Calculated properties

Crystal  Space group  System  experimental value  Theory  Result
Ta₄Ga₃C₃(0001)  P3̄m1  alternative termination  -  DFT (r2SCAN)  surface energy γ 0.81 J/m2
alpha-CsCl  Pm3̄m  pressurized to 4.5 GPa  CsCl (Pm-3m) at ambient pressure: volume 35.04 Å³/atom (diffraction)  DFT (r2SCAN)  atomic volume 30.1 Å³/atom
fluorite CdF₂  -  -3% strain along [001], no Poisson relaxation  unstrained CdF2 (Fm-3m): smallest direct gap 8.7 eV  HSE06@PBE  calculated lowest direct band-gap energy E_dir 5.672 eV
ilmenite CoMnO₃  -  double counting: following, kelvin: 600  -  PBEsol+DMFT at 600 K, paramagnetic  Eg (DMFT, paramagnetic) 2.3 eV; largest long-lived local moment along one axis in paramagnetic DMFT 3.0 Bohr magnetons; maximum instantaneous local moment along a single axis (DMFT) 3.14 Bohr magnetons
KPbIF₄  I4mm  -  -  DFT (r2SCAN)  ρ 5.17 g cm⁻³; atomization energy per atom 3.41 eV atom⁻¹
LiSb₂  Fm3̄m  -  -  DFT (r2SCAN)  wavenumber of the most intense Raman band in the region above 50 cm⁻¹ 104 cm-1; ω_max(Γ) without LO-TO splitting 307 cm-1
ordered BaMg₀.₅Cd₁.₅  R3̄m  -  -  r2SCAN+rVV10  net magnetic moment μ 0.00 Bohr magnetons per atom
ScNi3N  Pm-3m  -  -  DFT (r2SCAN)  ρ 6.90 g cm⁻³; E_hull (compound itself excluded from the hull) 548 meV atom⁻¹; atomization energy per atom 4.88 eV atom⁻¹; density of states at the Fermi level 0.44 per eV per atom
TaNBr  R3m  at 1 GPa  -  optB88-vdW  atomic volume 16.2 Å³/atom
Ca(IO₃)(OH)  P1  -  -  r2SCAN, static, by perturbation theory  static powder SHG coefficient 4.58 pm/V; largest zero-frequency second-harmonic coefficient d for co-polarized fields 7.97 pm/V
MgMnSbF7  P1  -  -  r2SCAN+rVV10  ρ 4.33 g cm⁻³; atomization energy per atom 4.43 eV atom⁻¹
CoF₂  P3̄m1  -  CoF2 (P42/mnm): ordered moment 2.57 μB (for Co, at a low temperature)  r2SCAN+U  maximum atomic magnetic moment μ_max 2.66 Bohr magnetons; net magnetization 0.50 T; E(lowest non-FM order) − E(FM) -11.6 meV per magnetic atom